Calculated properties

Cu3SeAt [#8] by r2SCAN+rVV10 → V_zz(Se) 4.67 ×10²¹ V/m², EFG asymmetry parameter η at the Se site 0.06, V_zz(At) 70.8 ×10²¹ V/m², EFG asymmetry parameter η at the At site 0.94
WBaSe4 [#141], (001) in-plane biaxial strain of +2% by PET-OMat-S+D3(BJ) (machine-learned potential) → ΔE vs. the undeformed cell 4.035 meV atom⁻¹, mean in-plane normal stress in the tension-positive convention 0.852 GPa
ZnZr7 [#123] by r²SCAN (remark: metallic, and in good metals electrons carry most of the heat) → ratio of bulk modulus to shear modulus 2.50, longitudinal sound velocity v_L 4.59 km/s, shear sound velocity 2.35 km/s, mean acoustic wave velocity 2.63 km/s, Debye temperature θ_D 279 K, minimal lattice thermal conductivity (k_min) 0.66 W/m-K
Ga4ZnP4S [#160] by PBEsol → heat of formation -0.5 eV/atom
AlPt5Ge [#123] by r2SCAN+SOC → DOS within ~0.2 eV of E_F 0.449 states/eV per atom
In4AuAg [#123] by r²SCAN → ħω_p 7.50 eV, rms Fermi velocity ⟨v_F²⟩^(1/2) 12.4 ×10⁵ m/s, ρλ 11.5 ×10⁻¹⁶ Ω m², min. plasma freq. 7.49 eV, maximum plasma energy ħω_p 7.52 eV, figure of merit ρλ along the optimal transport axis 11.3 ×10⁻¹⁶ Ω m²
AgMg2AlTe4 [I-42m], (101) surface, ending in half a plane of Ag over Te, from the bulk band edges by HSE06 → surface ionization potential (IP) 5.9 eV
Sn7C [Amm2] by HISS → average volume per atom 29 A^3/atom
ordered AgGaSe0.5S1.5 [#5], temperature: 400 by r²SCAN → phonon thermal conductivity κ_ph in the direction where it is highest, from the Boltzmann equation with r2SCAN at 400 K 0.66 W/m-K, Tr(κ_L)/3 of the isotopically pure material at 400 K (BTE, r2SCAN functional) 0.61 W/m-K, proportion of heat-carrying phonon scattering due to four-phonon interactions in an r2SCAN BTE calculation at 400 K 33.4 %, κ-weighted median phonon MFP (r2SCAN, BTE, 400 K) 4.8 nm, lattice contribution to the thermal conductivity along a at 400 K (Boltzmann transport, r2SCAN functional) 0.56 W/m-K, b-axis κ_l at T = 400 K obtained by solving the BTE with the r²SCAN functional 0.61 W/m-K
Ti2SnO6 [P-31m], holes by r2SCAN + SOC → peak relaxation-time-normalized power factor at 300 K 14 ×10¹⁰ W/(m K² s), peak relaxation-time-normalized power factor at 600 K 39 ×10¹⁰ W/(m K² s), peak relaxation-time-normalized power factor at 900 K 52 ×10¹⁰ W/(m K² s)
Tl3BiNp2O9 [P-3m1] by r2SCAN+U → E_hull 37 meV atom⁻¹, ρ 9.78 g/cm^3
BiMnSbO6 [P-31c] by r2SCAN+U and PBEsol+U → low-frequency dielectric constant 28
FeC2N2S2 [#2] by r2SCAN+rVV10 (remark: doubtful: the cell isn't fully relaxed) → highest spin moment of any atom 3.319 μB [experimental value: FeC2N2S2 (C2/m): ordered moment = 4.95 μB (for Fe, 10 K, neutron powder diffraction)]
LaPd2Cu [Pnma] by r²SCAN → shortest Pd–Cu distance 2.57 angstrom, shortest La–Cu distance 2.90 angstrom
CrAgF7 [#62], (010)-oriented surface, top layer 2 F, then AgCrF3 by r²SCAN → sphere-integrated magnetisation of the outermost silver atoms 0.44 μB, sphere-integrated magnetisation of the outermost chromium atoms 0.85 μB
AgPd3Zr2 [#99] by r²SCAN → density of states at the Fermi energy 0.31 per eV per atom